First-principles data

At the r²SCAN level, orthorhombic BaNiPbSn3 [Cmcm, #63] shows a ρ of 8.03 g/cc, a cohesion energy of 3.57 eV/atom and a density of states at the Fermi level of 0.508 per eV per atom. According to CHGNet 0.3.0 (machine-learned potential), the hexagonal ordered Mg0.5Zn0.5Se(10-10) surface [P6_3mc, #186] (t_film = 10.8 Å) has a surface energy per unit area of 0.36 J/m2. According to r²SCAN, K4MgZnO4 [I222] has an average sound velocity vm of 2.52 km s⁻¹, a max. P-wave velocity VP over all directions of 5.82 km s⁻¹, a lowest elastic wave velocity along any direction of 1.57 km s⁻¹, a polycrystalline specific acoustic impedance ρv_L of 15.0 MRayl and a minimum lattice thermal conductivity at 300 K (Cahill model) of 0.74 W m-1 K-1. According to r²SCAN, orthorhombic AgCdSb2O7 [Imma, #74] has a calculated electronic band gap of 0.61 eV. At the PBEsol level, a neutral V(Sn) center in trigonal ordered Sn0.125Ge0.75Si0.125 [P3m1, #156] (periodic cell with 32 atoms) shows an average displacement of first-nearest-neighbor atoms away from the defect site of -0.537 angstrom and a maximum change in position of a host atom of 0.651 angstrom. At the r²SCAN level, tetragonal Be4CoS5 [I-4, #82] shows a largest local moment of 2.33 Bohr magnetons, a magnetisation μ0M of 0.00 T and an energy change from FM to the most stable non-FM ordering of -2 meV per magnetic atom. At the PBEsol+DMFT at 600 K with a fixed double counting level, tetragonal Fe3Ir3Ga2 [I-42d, #122] shows a DMFT magnetic-ion character of the band-edge states (lesser of the two edge values, 0 if there is no gap or a broad band defines it) of 0.0 % and an average long-lived magnetic moment of the Fe atoms from DMFT of 2.4 Bohr magnetons. At the vdW-DF level, tetragonal BaPbF4 [P4/mmm, #123] shows a volume of 19.4 A^3/atom. At the r²SCAN level, orthorhombic Pb3Bi [Pmm2, #25] shows a ρ of 11.01 g/cc, an energy relative to competing phases of 42 meV/atom, a cohesion energy of 2.64 eV/atom and a density of states at the Fermi level of 0.52 per eV per atom. At the r²SCAN level, trigonal BAsH2 [P3m1, #156] shows a total magnetic moment per atom of 0.00 Bohr magnetons per atom. According to r²SCAN, rhombohedral EuThN2 [R-3m, #166] has a total magnetic moment per atom of 0.00 Bohr magnetons per atom. At the r²SCAN, of the electrons alone, at long wavelengths level, tetragonal ThSi4O10 [P4/ncc, #130] shows a RI of 1.579 and a birefringence δ of 0.046. At the PBE level, Ti2OsPd [Fm-3m] shows a total magnetic moment per atom of 0.00 Bohr magnetons per atom. According to r²SCAN, tetragonal spinel copper manganite has a largest local moment of 2.98 Bohr magnetons, a magnetisation μ0M of 0.00 T, a modulus of the electron spin polarization P(EF) of 0.0 % and an energy change from FM to the most stable non-FM ordering of -8 meV per magnetic atom. Measurements on BaF2 (Fm-3m) find a smallest direct gap of 11.0 eV (far-UV reflectance). According to LAK, cubic BaF2 [Fm-3m] has a calculated smallest valence-to-conduction band gap at the same k-point of 7.045 eV. At the HSE06 level, triclinic CuP4S3Br [P-1, #2] shows a calculated electronic band gap of 2.93 eV.